First-principles data

| Compound | Space group | System | Functional | Remark | Result | measured |
|---|---|---|---|---|---|---|
| Bi2CF2 | P-3m1 | - | GGA-PBEsol | - | bulk modulus 67 GPa | - |
| TaCrIr2 intermetallic | I4/mmm, No. 139 | - | r²SCAN | - | principal EFG component Vzz at the Cr site -1.57 ×10²¹ V/m²; Cr-site field-gradient asymmetry parameter 0.54 | - |
| Ba3Ag2In9 intermetallic | Immm, No. 71 | - | r²SCAN | - | real permittivity ε′ at 633 nm -5.2; ε2 at 633 nm 26 | - |
| cubic MgCu2(100)/cubic CaO(100) stack | - | - | r2SCAN+rVV10 with HSE06 band edges | this method failed a lab check: a barrier's change between two metals on one substrate | Schottky barrier to the conduction band 1.88 eV; Schottky barrier to the valence band 3.43 eV | - |
| La4Ag3Sn intermetallic | I4/mmm, No. 139 | - | r²SCAN | - | volume 28.7 Å^3/atom | - |
| C7H4OBr2 | P21/m | - | r2SCAN+rVV10 shifted to the HSE06 gap | - | refractive index at 589 nm in a direction 35° from the a axis 1.63; index of refraction along b at a wavelength of 589 nm 2.33; RI at 589 nm (30° from the c axis) 2.42 | - |
| Mg2Al2Se4S | P-3m1, No. 164 | 300 K | r2SCAN+rVV10 | - | v_median of heat carriers along the axis of smallest κ 1.3 km s⁻¹; median relaxation time of heat-carrying phonons along the lowest-κ direction 58 ps | - |
| rubidium magnesium cadmium chloride Rb2MgCdCl6 | R-3m, No. 166 | - | r2SCAN+rVV10 | - | shortest Mg–Cl distance 2.47 Å; shortest Cd–Cl distance 2.57 Å; shortest Rb–Cl distance 3.57 Å | - |
| K3ErSi3O8(OH)2 | Pnma | H vacancy | r2SCAN with HSE06 band edges | 4f levels left out | acceptor ionization energy (−/0) 1.94 eV; trap depth Ec − Et (−/0) 4.59 eV | - |
| TbNiAl4 | Cmcm | - | r²SCAN | - | reflectivity at 450 nm 57 %; reflectivity at 550 nm 56 %; reflectivity at 633 nm 56 %; reflectivity at 650 nm 56 % | - |
| titanium indium silicide Ti6InSi | P-6m2, No. 187 | - | r²SCAN | - | avg. Bader charge (Ti) 0.60 e; avg. Bader charge (In) -1.68 e; avg. Bader charge (Si) -1.93 e | - |
| zirconium vanadium oxide ZrV5O3 | P31m, No. 157 | - | r²SCAN | - | near-Fermi-level density of states (DOS, window half-width ≈ 0.2 eV) 0.766 states/eV per atom | - |
| Pd3Pt2Cu intermetallic | P4/mmm, No. 123 | - | r²SCAN | - | net spin moment 0.20 Bohr magnetons per atom | - |
| Rh5CoAl6 intermetallic | Cmmm, No. 65 | - | GGA-PBEsol | - | volume 12.8 Å^3/atom | - |
| Nd2O3 (neodymium sesquioxide) | R-3, No. 148 | - | r²SCAN | - | bulk modulus 131 GPa | Nd2O3 (P-3m1): bulk modulus = 142 GPa (XRD under pressure) |
| ZrGeTe | P4/nmm, No. 129 | - | r²SCAN | - | temperature coefficient of resistance (TCR) at 300 K 0.37 % per K; specific electrical resistance at 77 K 2.7 μΩ·cm; lowest 8 nm nanowire resistivity among the three axes at 300 K 38 μΩ·cm; current-weighted average electron MFP ⟨ℓ⟩ at 300 K 16 nm; Drude scattering time τ at 300 K 21 fs; κe (Wiedemann–Franz, 300 K) 38 W/(m·K) | - |